Calculated properties

When double perovskite tricalcium tungstate is calculated with r2SCANh, the calculated band gap is 4.5 eV. In the lab, it shows a band gap of 3.6 eV (powder, diffuse reflectance).

When monoclinic ScYTl$_{2}$Te$_{3}$S [Pm] is calculated with PET-MAD-S 1.6 (machine-learned potential), the volume is 31 Å³ per atom.

We ran hybrid DFT (HSE06) on orthorhombic WZrSiGe [Pmm2] and found that its calculated band gap is 0.0 eV.

When Y2Zr2O7 [C2/m] (at 300 K) is calculated with DFT (r2SCAN), the lattice thermal conductivity (a) is 5.0 W/(m K), the lattice thermal conductivity (b) is 4.2 W/(m K) and the lattice thermal conductivity (c) is 4.0 W/(m K).

When monoclinic Sr$_{2}$Ca$_{3}$Pt$_{2}$ [C2/m] is calculated with DFT (r2SCAN), the permittivity at 633 nm (ε1) is -5.9 and the permittivity at 633 nm (ε2) is 11.

We ran DFT (r2SCAN) on orthorhombic BaAgGe [Imm2] (remark: metallic, and in good metals electrons carry most of the heat) and found that its bulk over shear modulus is 1.92, its longitudinal sound speed is 3.37 km/s, its transverse sound speed is 1.87 km/s, its mean sound speed is 2.08 km/s, its Debye temperature is 208 K and its minimum lattice thermal conductivity is 0.45 W/(m K).

When triclinic C$_{10}$H$_{20}$N$_{6}$NiO$_{8}$S$_{2}$ [P$\bar{1}$] is calculated with hybrid DFT (HSE06), the calculated band gap is 3.7 eV.

We ran DFT (r2SCAN) on Rb2Ta3S6 [Cmc21] and found that its states at the Fermi level is 0.29 per eV per atom.